Calculated properties

We ran DFT (r2SCAN) on Sc4NiCu [F-43m] and found that its volume is 19.0 Å³ per atom.

When ScNi5 [No. 216] is calculated with HISS, the volume is 12.0 Å³ per atom. As measured, ScNi5 (P6/mmm) has a volume of 12.34 Å³/atom (diffraction).

When CuC10N4H4S4Cl2 [No. 2] is calculated with r²SCAN+rVV10 shifted to the HSE06 gap, the refractive index at long wavelengths is 2.19, the electronic permittivity is 4.82, the refractive index at 589 nm is 2.35, the birefringence at long wavelengths is 0.832, the birefringence at 589 nm is 1.299 and the onset of direct absorption at 1 per μm is 1.45 eV.

When a (132)-oriented LiMg3Ga3 surface [No. 63] is calculated with DFT (r2SCAN), the surface energy is 0.72 J/m².

We ran HSE06 with spin–orbit coupling on negative charge carriers (e⁻) in Ca2AgSi3 [No. 69] and found that its highest power factor over relaxation time (300 K) is 0.12 ×10¹⁰ W/(m K² s), its highest power factor over relaxation time (600 K) is 1.2 ×10¹⁰ W/(m K² s) and its highest power factor over relaxation time (900 K) is 4.1 ×10¹⁰ W/(m K² s).

When Cr5As [No. 12] is calculated with DFT (r2SCAN), the field gradient Vzz (As) is -8.72 ×10²¹ V/m², the field gradient's asymmetry (As) is 0.41, the quadrupole coupling size (As) is 65.6 MHz and the highest NQR line (As) is 33.7 MHz.

We ran DFT (PBEsol) on Cd4GeSiO8 [No. 10] (on the lattice of Cd4SnSiO8) (remark: doubtful) and found that its hole mass (harmonic mean over directions) is 4.581 m_e.

We ran r²SCAN+rVV10 on Li2AgPuBr8 [No. 2] and found that its energy above hull is 54 meV/atom, its cohesive energy is 3.10 eV/atom, its density is 4.87 g/cm³ and its formation energy with spin-orbit coupling is -1.272 eV/atom.

When holes in rhombohedral bismuth selenide is calculated with HSE06 with spin–orbit coupling, the Seebeck coefficient at 300 K (doping 1e+18 per cm³) is 225 μV/K, the Seebeck coefficient at 300 K (doping 1e+19 per cm³) is 139 μV/K and the Seebeck coefficient at 300 K (doping 1e+20 per cm³) is 122 μV/K.

When Mg3Hf2 [R-3m] is calculated with DFT (r2SCAN), the wavelength (dip in reflectance) is 410 nm and the reflectance (dip in reflectance) is 61 %.

When FeCo5In4 [No. 123] is calculated with DFT (r2SCAN), the site moments (Fe) is 3.12 μB.

When Zr2Ni4ZnAl [No. 164] is calculated with hybrid DFT (HSE06), the energy of formation is -0.53 eV per atom.

When a native O interstitial in Pb2Ti3O8 [No. 12] (in the growth that favours it most) is calculated with r²SCAN+rVV10 with HSE06 band edges (remark: further charges may be stable), the formation energy with Fermi level in mid gap is 0.90 eV.

When Na5NbO5 [No. 15] is calculated with DFT (r2SCAN), the electrons per atom (filled shells, Nb 4d) is 2.7, the band centre from the valence band top (filled shells, Nb 4d) is -3.07 eV, the electrons per atom (filled shells, O 2p) is 5.1 and the band centre from the valence band top (filled shells, O 2p) is -1.59 eV.

When GaV4S8 [No. 216] is calculated with optB88-vdW, the net moment is 0.38 μB per atom. Measurements on it find a saturation moment per atom of 0.062 μB.

When the cubic AlAs(110)/cubic GaP(110) interface is calculated with r²SCAN+rVV10 (remark: this method missed its lab check), the conduction offset (film less substrate) is -0.07 eV.

When nickel nitrate [No. 148] is calculated with r²SCAN+U, the magnetisation is 0.24 T.

When MgInUCl6 [No. 163] is calculated with r²SCAN+U, the sizes of spin moments (with spin-orbit coupling, U) is 2.61 μB and the net spin moment (with spin-orbit coupling) is 2.90 μB per formula unit.

We ran r²SCAN+rVV10 on K3PS3 [No. 198] and found that its mean electron mass is 4.30 electron masses.

We ran DFT (r2SCAN) on Sc3Ru [No. 62] and found that its mean Bader basin volume (Sc) is 15.5 Å³ and its mean Bader basin volume (Ru) is 38.4 Å³.

When IrAl7 [No. 65] is calculated with PET-OMAD-S (machine-learned potential), the energy of formation is -0.20 eV per atom.

We ran r²SCAN+rVV10 with HSE06 band edges on the orthorhombic RbO(001)/2H-AgAlO2(10-10) interface and found that its valence offset (film less substrate) is 1.86 eV and its conduction offset (film less substrate) is 2.49 eV.

We ran DFT (r2SCAN) on TiIr2O6 [No. 31] and found that its energy of formation is -1.71 eV per atom.

When LaInGeSe4 [No. 4] is calculated with r²SCAN+rVV10, the hole mass (along [10−1]) is 0.35 m_e, the hole mass (at 13° from [101]) is 1.3 m_e and the hole mass (along b) is 5.1 m_e.